Calculated properties

YAuGe (Imm2); DFT (r2SCAN); mass density: 9.55 g/cm^3; energy above the convex hull of competing phases: 45 meV/atom; cohesive energy: 4.68 eV per atom; density of states at the Fermi level: 0.47 per eV per atom
HgTaO3 (Amm2); hybrid DFT (HSE06); net spin moment: 0.1 μ_B/atom
KSnBr3 (Pna21); r²SCAN+rVV10; mass density: 3.87 g/cm^3; energy above the convex hull of competing phases: 18 meV/atom; cohesive energy: 3.06 eV per atom
Nowotny–Juza lithium zinc arsenide, under an applied pressure of 4 GPa; GW (G₀W₀@PBE); calculated E_gap: 1.4 eV [measured: LiZnAs (F-43m) at ambient pressure: band gap 1.51 eV]
double perovskite barium gadolinium niobate (I4/m); hybrid DFT (HSE06); calculated E_gap: 4.5 eV
GaP:Be (N_Be = 10^17.2 cm⁻³, T_growth = 900 °C, anion share = 0.6); VASP (PBEsol with hybrid band edges); base-10 logarithm of the hole concentration per cm³: 17.17; acceptor ionization energy EA: 0.0392 eV; compensating charge density (log10 of the value in cm⁻³): 14.41; supersaturation of the dopant: -0.910 eV
MoSeTe, sheet, -0.75% biaxial strain in its plane; AM05 (remark: doubtful: the gap is so narrow that the bands may be crossed or inverted); calculated direct band gap: 0.268 eV
K4ZrSe4 (P-43m); r²SCAN with independent particles and HSE06's gap, at long wavelengths; long-wavelength birefringence in the independent-particle approximation: 0.000; index of refraction n(λ → ∞) at the independent-particle level: 2.01
RuCuAl2 (P4/mmm); DFT (PBEsol); orientationally averaged ρλ figure of merit: 12.00 10⁻¹⁶ Ω m²; ab-plane ρ × λ: 11.90 10⁻¹⁶ Ω m²; c-axis resistivity scaling figure of merit (ρ0λ): 12.20 10⁻¹⁶ Ω m²; ν (Hill average): 0.274; longitudinal wave velocity of the polycrystalline aggregate: 6.495 km s⁻¹; isotropic aggregate VS: 3.624 km s⁻¹
zircon-type ScPO4 (I41/amd); DFT (r2SCAN); average volume per atom: 10 Å³/atom [measured: volume 10.43 Å³/atom (diffraction)]
HfNi2Si2 (I4/mmm); DFT (r2SCAN); mass density: 8.76 g/cm^3; energy above the convex hull of competing phases: -8 meV/atom; cohesive energy: 5.78 eV per atom; density of states at the Fermi level: 0.47 per eV per atom
V2CN (P-6m2); PET-OMat-S (machine-learned potential); wavenumber of the lowest-lying optical phonon at the Brillouin zone centre (negative if imaginary): 277.9 cm-1
HfNbN2 (P-6m2); DFT (PBEsol); average volume per atom: 11 Å³/atom
alpha-titanium (P63/mmc); DFT (r2SCAN); wavenumber of the lowest-lying optical phonon at the Brillouin zone centre (negative if imaginary): 147.1 cm-1
Mn2AuZn (Fm-3m), double counting: fixed, kelvin: 600; PBEsol+DMFT at 600 K with a fixed double counting, paramagnetic; calculated paramagnetic-phase band gap from dynamical mean-field theory: 0.0 eV; maximum single-axis long-lived local moment of the paramagnetic phase from DMFT: 3.6 μB; max. local √⟨m_z²⟩ (DMFT): 3.75 μB
TaNbN2 (P-6m2); MACE-MPA-0 (machine-learned potential); elastic modulus C44: 124.2 GPa; ν (Hill average): 0.311; longitudinal wave velocity of the polycrystalline aggregate: 7.444 km s⁻¹; isotropic aggregate VS: 3.898 km s⁻¹; elastic Debye temperature θD: 585.2 K
AlAs with 42% GaAs, doped with 10^17.7 cm⁻³ Be, grown at 590 °C with anion share 0.7; HSE (33% exact exchange) defect energies in mass action; base-10 logarithm of the hole concentration per cm³: 17.61; supersaturation of the dopant: -0.317 eV
hexagonal titanium diboride, -4.5% biaxial strain in (0001), no Poisson relaxation; DFT (PBEsol); mean nearest-neighbour distance: 1.877 Å; shortest bond length from B to its first coordination sphere: 1.664 Å; maximum first-shell B–neighbour separation r_max: 1.664 Å
Ca3Pd (Cmcm); DFT (PBEsol); average volume per atom: 30 Å³/atom
NiIr4 (I4/mmm); DFT (r2SCAN); mass density: 20.38 g/cm^3; energy above the convex hull of competing phases: 28 meV/atom; cohesive energy: 6.61 eV per atom; density of states at the Fermi level: 1.00 per eV per atom
hafnium lead carbide MAX phase; DFT (PBEsol); temperature coefficient of resistivity (TCR) due to electron-phonon scattering at 300 K: 0.37 % per K
Sn2HfTiO6 (Fm-3m), on the lattice of Pb2HfTiO6; DFT (PBE); calculated direct band gap: 1.802 eV
Na2CrAs (Cmcm); r²SCAN+rVV10; largest atom-resolved magnetic moment: 3.62 μB; magnetisation μ0M: 0.00 T; ferromagnetic stabilization energy relative to the lowest competing magnetic order: -242 meV per magnetic atom
RhCuAl2 (P4/mmm); DFT (PBE); elastic modulus C13: 132.1 GPa; elastic modulus C33: 184.7 GPa; elastic modulus C44: 100.6 GPa; ν (Hill average): 0.314; longitudinal wave velocity of the polycrystalline aggregate: 5.930 km s⁻¹; isotropic aggregate VS: 3.090 km s⁻¹